Computed values

[DFT-r2SCAN] cubic Pb3U (Pm-3m): hull distance = 0.0 meV per atom, atomisation energy per atom = 3.62 eV per atom, DOS at EF = 0.62 per eV per atom, bare Sommerfeld coefficient = 5.84 mJ/(mol K²), density ρ = 12.44 g/cc, DFT+SOC formation energy = -0.163 eV per atom; vs experimental value: Sommerfeld coefficient = 110 mJ/(mol K²), density = 12.93 g/cm³ (L12, X-ray density, X-ray powder diffraction), formation enthalpy = -80.01 kJ/mol (298 K, direct reaction)
[a learned potential, harmonic, on a structure that the potential relaxed and DFT didn't] FeTi2O5 (Cmcm): upper-to-lower edge frequency ratio of the lowest phonon band gap (machine-learning potential, 1 if no gap) = 1, EZP (ML potential) = 70.6 meV per atom, vibrational entropy at 298 K by a learned potential = 139.2 J/(mol K)
[r²SCAN+rVV10] SrCaZnSbAs (Cmc21): phonon entropy at 50 K = 25.0 J/(mol K), phonon entropy at 100 K = 74.0 J/(mol K), phonon entropy at 200 K = 146.5 J/(mol K), phonon entropy at 298 K = 193.5 J/(mol K), phonon entropy at 600 K = 279.0 J/(mol K), phonon entropy at 1000 K = 342.5 J/(mol K)
[DFT-r2SCAN] hexagonal CuPt2Mg3Y3 (P-62m): hull distance = 0.0 meV per atom, atomisation energy per atom = 4.39 eV per atom, DOS at EF = 0.75 per eV per atom, bare Sommerfeld coefficient = 16.02 mJ/(mol K²), density ρ = 6.91 g/cc, DFT+SOC formation energy = -0.738 eV per atom
[DFT-r2SCAN] orthorhombic CuPdScY (Amm2): hull distance = 46 meV per atom, atomisation energy per atom = 4.58 eV per atom, DOS at EF = 0.62 per eV per atom, bare Sommerfeld coefficient = 5.88 mJ/(mol K²), density ρ = 6.27 g/cc
[PBEsol+DMFT] hexagonal V2CGe (P63/mmc): electronic specific-heat coefficient γ = 8.096 mJ/(mol K²); vs experimental value: Sommerfeld coefficient = 19 mJ/(mol K²) (MAX phase, low-temperature heat capacity)
[DFT-r2SCAN] orthorhombic SRO (SrRuO3): phonon entropy at 50 K = 6.5 J/(mol K), phonon entropy at 100 K = 27.0 J/(mol K), phonon entropy at 200 K = 72.0 J/(mol K), phonon entropy at 298 K = 109.5 J/(mol K), phonon entropy at 600 K = 187.5 J/(mol K), phonon entropy at 1000 K = 249.0 J/(mol K)
[DFT-r2SCAN] orthorhombic Sn4Au4Sc3 (Immm): hull distance = 234 meV per atom, atomisation energy per atom = 4.02 eV per atom, DOS at EF = 0.29 per eV per atom, bare Sommerfeld coefficient = 7.6 mJ/(mol K²), density ρ = 9.72 g/cc, DFT+SOC formation energy = -0.497 eV per atom
[PBEsol+DMFT] Cr3Ir7 (C2/m): electronic specific-heat coefficient γ = 53.37 mJ/(mol K²)
[PBEsol+DMFT] Co6Cu (C2/m): electronic specific-heat coefficient γ = 88.41 mJ/(mol K²)
[DFT-r2SCAN] orthorhombic Pa3CeN4 (Cmmm): hull distance = 9 meV per atom, atomisation energy per atom = 7.06 eV per atom, DOS at EF = 0.64 per eV per atom, bare Sommerfeld coefficient = 12.00 mJ/(mol K²), density ρ = 12.07 g/cc, DFT+SOC formation energy = -1.798 eV per atom
[PBEsol+DMFT] tetragonal CoVGe (P42/mmc): electronic specific-heat coefficient γ = 6.726 mJ/(mol K²)
[PBEsol+DMFT] tetragonal ZnRh2Nb (I4/mmm), +5.4% shear strain between [001] and [110]: electronic specific-heat coefficient γ = 3.904 mJ/(mol K²)
[PBEsol+DMFT] tetragonal Cu2Co8WTa (P-4m2), 1 + 1 superlattice: electronic specific-heat coefficient γ = 44.35 mJ/(mol K²)
[DFT-r2SCAN] CaLaZnAl (F-43m): hull distance = 40 meV per atom, atomisation energy per atom = 3.10 eV per atom, DOS at EF = 0.41 per eV per atom, bare Sommerfeld coefficient = 3.84 mJ/(mol K²), density ρ = 4.27 g/cc
[DFT-r2SCAN] Sc2NbB6 (P6/mmm): lowest q = 0 optical phonon frequency ν_opt (minus sign if imaginary) = 269.4 cm⁻¹, coefficient of linear expansion at 300 K averaged over the three principal axes = 5.348 ppm/K, Grüneisen parameter at 300 K = 1.371, CP(T = 300 K) = 141.12 J/(mol K), entropy at 298.15 K = 96.30 J/(mol K)
[DFT-r2SCAN] rhombohedral IrNp3Rb2O12 (R-3m): hull distance = 63 meV per atom, atomisation energy per atom = 5.61 eV per atom, DOS at EF = 0.17 per eV per atom, bare Sommerfeld coefficient = 7.0 mJ/(mol K²), density ρ = 6.72 g/cc, DFT+SOC formation energy = -2.576 eV per atom
[r²SCAN+U] monoclinic Fe2TiO5 (ferric titanate) (C2/c): heat capacity at 50 K and constant volume = 14.4 J/(mol K), heat capacity at 100 K and constant volume = 52.0 J/(mol K), heat capacity at 200 K and constant volume = 117.6 J/(mol K), heat capacity at 298 K and constant volume = 151.2 J/(mol K), heat capacity at 600 K and constant volume = 184.8 J/(mol K), heat capacity at 1000 K and constant volume = 193.6 J/(mol K); vs experimental value: Fe2TiO5 (pseudobrookite, Cmcm): heat capacity = 164.3 J/(mol K) (298 K)
[DFT-r2SCAN] cubic barium disilicide (BaSi2): heat capacity at 50 K and constant volume = 21.0 J/(mol K), heat capacity at 100 K and constant volume = 42.6 J/(mol K), heat capacity at 200 K and constant volume = 62.4 J/(mol K), heat capacity at 298 K and constant volume = 68.7 J/(mol K), heat capacity at 600 K and constant volume = 73.2 J/(mol K), heat capacity at 1000 K and constant volume = 74.1 J/(mol K)
[DFT-r2SCAN] trigonal ZnAgAmP2 (P3m1): hull distance = 28 meV per atom, atomisation energy per atom = 3.35 eV per atom, DOS at EF = 0.48 per eV per atom, bare Sommerfeld coefficient = 5.65 mJ/(mol K²), density ρ = 8.05 g/cc, DFT+SOC formation energy = -0.687 eV per atom
[DFT-r2SCAN] Rh4Cu5 (I4/mmm): hull distance = 68 meV per atom, atomisation energy per atom = 4.51 eV per atom, DOS at EF = 1.09 per eV per atom, bare Sommerfeld coefficient = 23.13 mJ/(mol K²), density ρ = 10.67 g/cc
[DFT-r2SCAN] cubic Ho2O3 (holmium oxide) (Ia-3): phonon entropy at 50 K = 8.0 J/(mol K), phonon entropy at 100 K = 29.0 J/(mol K), phonon entropy at 200 K = 73.0 J/(mol K), phonon entropy at 298 K = 110.0 J/(mol K), phonon entropy at 600 K = 187.5 J/(mol K), phonon entropy at 1000 K = 249.0 J/(mol K); vs experimental value: standard entropy = 37.8 cal/(mol K) (298 K)
[DFT-r2SCAN] monoclinic Pt5Pd5Zr2 (C2/m): hull distance = 18 meV per atom, atomisation energy per atom = 5.74 eV per atom, DOS at EF = 0.58 per eV per atom, bare Sommerfeld coefficient = 16.4 mJ/(mol K²), density ρ = 14.76 g/cc, DFT+SOC formation energy = -0.697 eV per atom
[PBEsol+DMFT] tetragonal FeMoBaP2 (I-4m2): electronic specific-heat coefficient γ = 35.245 mJ/(mol K²)